Crystal; Symmetry; System; Method; Remark; Result; expt.
AuCu3-type YPd3; -; -; r²SCAN; -; resistivity at 300 K of a square wire 8 nm wide in r2SCAN 18.8 μΩ cm; -
Cu14ZnB22O33; No. 8; wavelength: 633, thickness: 10; r²SCAN; -; "redness a* -5; yellowness b* 31; chroma C* 31; share of sunlight that a flat surface absorbs 48 %; transmittance of daylight through a film 10 nm thick 72 %; width of the hyperbolic range of photon energy 0.86 eV"; -
lithium hexafluorosilicate; No. 71; -; HSE06; -; computed least direct gap 9.84 eV; -
ordered Sc0.5Al0.5N; No. 160; +0.5% uniaxial strain along [1-100]; PBEsol; -; "lattice constant a 3.260 Å; lattice constant c 16.17 Å; density 3.359 g/cm³; mean distance to the nearest neighbour 1.948 Å; shortest distance from Al to its first shell of neighbours 1.896 Å; longest distance from Al to its first shell of neighbours 1.974 Å"; -
Mg7Fe4O8(OH)10; Cm; -; r²SCAN+rVV10; -; volume 8.7 Å³ per atom; -
NaGaS; No. 12; -; r²SCAN; -; "density 3.17 g/cm³; cohesive energy 3.19 eV/atom"; -
sodium tetrachlorogallate; No. 19; -; r²SCAN+rVV10; -; volume 24.9 Å³ per atom; -
ordered W0.5Mo0.5F3; No. 123; -; r²SCAN+U; -; volume 17.5 Å³ per atom; -
NaCl-type hafnium carbide; -; +3% shear strain between [001] and [110]; PBE; -; lowest optical phonon at the zone centre (negative if imaginary) 413.1 cm⁻¹; -
rhombohedral molybdenum diboride; -; -; PBEsol; -; "density 7.23 g/cm³; states at Fermi level 0.32 per eV per atom"; density 7.12 g/cm³ (rhomb)
BaOs4P12; Im-3; -; PBE; -; "density 7.72 g/cm³; energy above competing phases 26 meV/atom; cohesive energy 5.08 eV/atom; states at Fermi level 0.36 per eV per atom"; -
ordered Hf0.5Zr0.5S2; No. 12; two-dimensional crystal, 1 layer; PBE+D3(BJ); -; cleavage energy 0.40 J/m²; -
NaCl-type magnesium selenide; -; -; PBEsol; -; mean electron mass 0.28 electron masses; -
BaPd2Al2; No. 139; wavelength: 633, thickness: 10; PBEsol; -; "mean absorption of a small sphere in water from 400 to 700 nm 36.8 μm² per μm³; mean absorption of a small sphere in water from 700 to 1350 nm 4.1 μm² per μm³; mean ε2 of the transitions between bands from 800 to 2500 nm 36.1"; -
In3BSb4; No. 215; -; PBEsol; -; "density 5.876 g/cm³; mean distance to the nearest neighbour 2.524 Å; lattice constant a 6.198 Å; mean distance from the B site to its 4 nearest neighbours 2.352 Å"; -
arsenopyrite-type RuSbS; -; -; r²SCAN; -; volume 18.5 Å³ per atom; -
La3EuIr2Si6; P6/mmm; -; r²SCAN; -; volume 21.6 Å³ per atom; -
CaPbBr4; No. 18; -; optB86b-vdW; -; energy of formation -1.49 eV per atom; -
CaNi2As2; I4/mmm; -; r²SCAN; -; "plasma energy in r2SCAN 4.85 eV; resistivity at 300 K of a square wire 8 nm wide in r2SCAN 25.7 μΩ cm; phonon-limited resistivity at 77 K by Ziman's formula in r2SCAN 5.01 μΩ cm; rise of the phonon-limited resistivity with temperature at 300 K in r2SCAN 0.35 % per K; Drude lifetime of the electrons at 300 K in r2SCAN 8.2 fs; ratio of the highest to the lowest resistivity by direction in r2SCAN 1.91"; plasma energy 4.34 eV (single crystal, in the basal plane, 300 K, ab-plane reflectance)
TiSb2O6; No. 143; -; HSE06; -; computed band gap 2.78 eV; -
SiGe5N8; Pm; neutral Ge vacancy (site 3 of 5), 28-atom cell; AM05; -; "net spin moment of the cell 4 μB; largest spin moment on one atom 0.618 μB"; -
B2 CuZn; -; -; r²SCAN; -; energy of formation -0.11 eV per atom; formation enthalpy -23.9 kJ/mol
ThOsPtSi2; No. 129; -; r²SCAN; -; "shear modulus 86 GPa; Young's modulus 225 GPa"; -
BiCdSbO6; No. 149; -; r²SCAN; -; "density 7.38 g/cm³; energy above competing phases 69 meV/atom; cohesive energy 3.79 eV/atom"; -
Na4NbS2F3; No. 160; -; HSE06+D3; -; energy of formation -2.33 eV per atom; -
InBN2; No. 156; -; PBEsol; -; lowest optical phonon at the zone centre (negative if imaginary) 179.9 cm⁻¹; -
Sc2O2Se; No. 139; -; LDA; -; lowest optical phonon at the zone centre (negative if imaginary) 48.63 cm⁻¹; -
AgCuSn3; No. 156; -; SevenNet-l3i5 (machine-learned potential); -; "shear modulus (Hill average) 7.78 GPa; Young's modulus (Hill average) 22.32 GPa; elastic constant C11 70.90 GPa; elastic constant C12 55.22 GPa; elastic constant C13 49.61 GPa; elastic constant C33 61.50 GPa"; -
ordered Ta0.5Nb0.5O2; No. 109; -; PBE; doubtful: it includes the strain energy of another functional's geometry; energy of formation -2.57 eV per atom; -
NbO-type molybdenum mononitride; -; -; r²SCAN; -; "density 7.98 g/cm³; cohesive energy 5.65 eV/atom; states at Fermi level 0.384 per eV per atom"; MoN (hexagonal): density 9.2 g/cm³ (298 K)
ordered Sn0.5Si0.5O2; No. 65; -; PBE; -; volume 10.2 Å³ per atom; -
Bi2MnO3F3; No. 4; -; r²SCAN+rVV10; the magnetic order is undecided; "largest atomic moment 3.17 μB; magnetisation 0.39 T; lead of parallel spins over the best other order 0.1 meV per magnetic atom"; -